{"formula": "ordered GaP0.4As0.4Sb0.2", "sg": "Imm2", "xc": "PET-OMAD-S (machine-learned potential)", "lowest zone-center optical phonon frequency (negative if imaginary) [cm⁻¹]": 51.25, "orientation-averaged linear thermal expansion coefficient αL(300 K) [10⁻⁶/K]": 4.529, "Grüneisen constant γ at 300 K": 0.530, "Cp at 300 K [J/(mol K)]": 45.98, "absolute entropy at 298.15 K [J/(mol K)]": 65.70}
{"formula": "Ba-Ca-Pd-Ag compound BaCaPdAg", "sg": "R3m", "xc": "r²SCAN", "energy above hull (E_hull) [meV atom⁻¹]": 79, "E_coh per atom [eV atom⁻¹]": 3.17, "D(EF) [per eV per atom]": 0.45, "bare Sommerfeld coefficient [mJ/(mol K²)]": 4.20, "ρ [g cm⁻³]": 5.42}
{"formula": "Ga2S3 (gallium sulfide)", "sg": "Imm2", "experiment": "Ga2S3 (Cc): standard entropy = 139.8 J/(mol K) (298 K); Ga2S3 (monoclinic ordered metal-deficient zinc blende, Cc): heat capacity = 112.6 J/(mol K) (powder, 298 K, Tian-Calvet and relaxation calorimetry)", "xc": "PBEsol", "lowest zone-center optical phonon frequency (negative if imaginary) [cm⁻¹]": 78.60, "orientation-averaged linear thermal expansion coefficient αL(300 K) [10⁻⁶/K]": 9.126, "Grüneisen constant γ at 300 K": 0.544, "Cp at 300 K [J/(mol K)]": 111.65, "absolute entropy at 298.15 K [J/(mol K)]": 144.65}
{"formula": "GaNb2C MAX phase", "case": "uniaxial [0001] strain of -1%", "xc": "PBEsol+DMFT", "Sommerfeld parameter γ [mJ/(mol K²)]": 4.612}